First-principles data

| crystal | symmetry | system | experimental value | theory | remark | result |
|---|---|---|---|---|---|---|
| K₇O₂ICl₂ | #139 | - | - | r2SCAN+rVV10 | - | potassium 3p occupation number per atom 6.0; normalized first moment of the occupied K 3p projected density of states about the VBM -14.13 eV; oxygen 2p occupation number per atom 5.4; normalized first moment of the occupied O 2p projected density of states about the VBM -0.52 eV; iodine 5p occupation number per atom 5.6; normalized first moment of the occupied I 5p projected density of states about the VBM -3.79 eV |
| Sr₃ZnO₄ | #65 | - | - | DFT (r2SCAN) | has imaginary modes | high-frequency relative permittivity 3.97; refractive index 1.99; optical birefringence 0.042; optical reflectivity at photon energies below E_g 0.110; α_el 14.8 Å³ per formula unit; highest infrared-active longitudinal optical mode frequency 512 cm^-1 |
| Bi₂Te₂O₇ | #12 | - | - | DFT (r2SCAN) | - | single-crystal elastic constant C44 12.3 GPa; single-crystal elastic constant C55 49.5 GPa; single-crystal elastic constant C66 9.0 GPa; single-crystal elastic constant C15 18.7 GPa; single-crystal elastic constant C25 0.5 GPa; single-crystal elastic constant C35 18.1 GPa |
| Hf4AgZn | P4/mmm | - | - | DFT (r2SCAN) | - | wavelength of the reflectance dip 510 nm; reflectance at the dip minimum 49 % |
| η-Ti₄Ni₂O | - | - | a = 11.3 Å (E9_3) | MS2 | - | lattice parameter along the a axis 11.258 Å |
| 2H-MoSe₂ | - | on the r2SCAN+rVV10 structure | band gap 1.09 eV (2H) | DD-RSH-CAM with spin-orbit coupling | - | theoretical band gap 1.4 eV |
| Sr₃Mn₂MoO₉ | #164 | - | - | r2SCAN+U | - | bulk elastic modulus 157 GPa |
| RbTlWBr₆ | #163 | - | - | r2SCAN+U+rVV10 | - | W-site μ_spin magnitude (incl. SOC) 1.37 Bohr magnetons; net μ_spin (SOC) 1.94 μB per formula unit |
| Ni2Ga2Si | P-3m1 | - | - | DFT (r2SCAN) | - | formation energy per atom -0.4 eV atom⁻¹ |
| CuAlTeSe | I212121 | - | - | DFT (r2SCAN) | - | G 28.7 GPa; Young's modulus of elasticity 74.7 GPa; Poisson ratio 0.30; D_calc 5.05 g/cm^3; bulk modulus 62.1 GPa; universal anisotropic index 0.73 |
| Ba₄Y₃F₁₇ | #1 | - | - | DFT (r2SCAN) | - | magnetic moment 0.0 μB/atom |
| Cd3Se2S | Cc | - | - | r2SCAN + SOC | - | undoped conductivity σ divided by scattering time τ at 600 K 7.3e-05 ×10¹⁸ per Ω m s; undoped conductivity σ divided by scattering time τ at 900 K 0.0054 ×10¹⁸ per Ω m s |